Simulation summary

formula & symmetry & case & expt. & functional & remark & result \\
\hline
scheelite-type CaMoO4 & - & +3% biaxial strain in the (110) plane & unstrained CaMoO4 (I41/a): volume 12.98 Å³/atom (diffraction) & r²SCAN & - & average volume per atom 13.5 A^3/atom \\
La2Pd5Sb3 & Cmc2_1, orthorhombic & - & - & r²SCAN & - & average volume per atom 21.7 A^3/atom \\
V4Ir5Zn & P4/mmm & - & - & r²SCAN & - & single-crystal elastic constant C11 491 GPa; single-crystal elastic constant C12 93.8 GPa; single-crystal elastic constant C13 196 GPa; single-crystal elastic constant C33 380 GPa; single-crystal elastic constant C44 144 GPa; single-crystal elastic constant C66 80.3 GPa \\
RbInP2S7 & C2, monoclinic & - & - & r2SCAN+rVV10 & - & Rb 4p orbital occupancy per atom 6.0; occupied Rb 4p band center relative to the valence band maximum -10.00 eV; In 5s orbital occupancy per atom 0.9; occupied In 5s band center relative to the valence band maximum -5.99 eV; In 5p orbital occupancy per atom 1.6; P 3p orbital occupancy per atom 2.8 \\
Ba6Ge2NF & P2_1/c, monoclinic & - & - & r2SCAN + spin-orbit coupling & The undoped crystal's own electrons and holes change the coefficient by 10 μV/K or more up to 10¹⁸ per cm³ at 600 K and up to 10¹⁹ at 900 K, and the second set's often at heavier doping and lower temperature too. Those values hang on the gap, and on giving electrons and holes the same relaxation time. r2SCAN usually makes a gap too narrow. HSE06 gives these bands a gap of 0.78 eV & undoped σ/τ along the least conducting axis at 300 K 1.3e-05 ×10¹⁸ per Ω m s; undoped σ/τ along the least conducting axis at 600 K 0.016 ×10¹⁸ per Ω m s; undoped σ/τ along the least conducting axis at 900 K 0.22 ×10¹⁸ per Ω m s \\
TiTaPd2 & P4/mmm, tetragonal & - & - & r²SCAN & metallic, and in good metals electrons carry most of the heat & Pugh's ratio B/G 2.65; speed of sound (longitudinal) 4.99 km/s; transverse sound velocity 2.50 km/s; Debye sound velocity vD 2.80 km/s; Debye temperature (ΘD) 333 K; κL,min 0.88 W/(m·K) \\
ScAl3(100)/AgIn5Se8(001) interface & - & - & - & r2SCAN+rVV10 & this method failed a lab check: work of separation & W_sep 1.26 J/m2 \\
Tl2TcOF5 & Fmm2, orthorhombic & - & - & r2SCAN+rVV10 & - & DOS(EF) (with SOC) 0.04 per eV per atom \\
C8H7N3OS & P2_1/c, monoclinic & - & - & r2SCAN+rVV10 shifted to the HSE06 gap & - & direct absorption onset at α = 1 μm⁻¹ 3.29 eV; calculated absorption onset relative to the band gap 0.47 eV; direct absorption onset at α = 10 μm⁻¹ 3.29 eV; linear absorption coefficient (direct transitions, 589 nm) 0.00 per μm; ideal solar cell efficiency for a 0.5 μm thick absorber with direct absorption only 1.9 % \\
TaNiP & Pnma, orthorhombic & - & - & r²SCAN & - & ΔHf -0.80 eV per atom \\
Sr2CaAl & P4/mmm & - & - & r²SCAN & - & absorptive part of the interband relative permittivity at 0.5 eV 74; absorptive part of the interband relative permittivity at 0.75 eV 59; absorptive part of the interband relative permittivity at 1 eV 26; absorptive part of the interband relative permittivity at 1.25 eV 13; absorptive part of the interband relative permittivity at 1.5 eV 10; absorptive part of the interband relative permittivity at 2 eV 4.9 \\
Sr7MgW16O48 & C2/m, monoclinic & - & - & r2SCAN+U & - & modulus of rigidity 45 GPa; Young's modulus E 117 GPa \\
amorphous Nb0.2857O0.7143 & - & F interstitial, mean over sites & - & HSE & this method failed its lab check; a learned potential made the glass & trap level Et − Ev (−/0) 0.91 eV; trap depth Ec − Et (−/0) 3.41 eV \\
L12 ScIr3 & Pm-3m & - & - & r²SCAN & without LO-TO splitting & highest-frequency Γ mode without LO–TO splitting 259 cm^-1 \\
MgPd6Ag5 & Cmmm & - & - & r²SCAN & - & ΔHf -0.19 eV per atom \\
Cu2ZnSiSSe3 & Cm, monoclinic & +0.8% biaxial strain in the (001) plane & - & PET-OMat-S+D3(BJ) (machine-learned potential) & - & average volume per atom 20.1 A^3/atom \\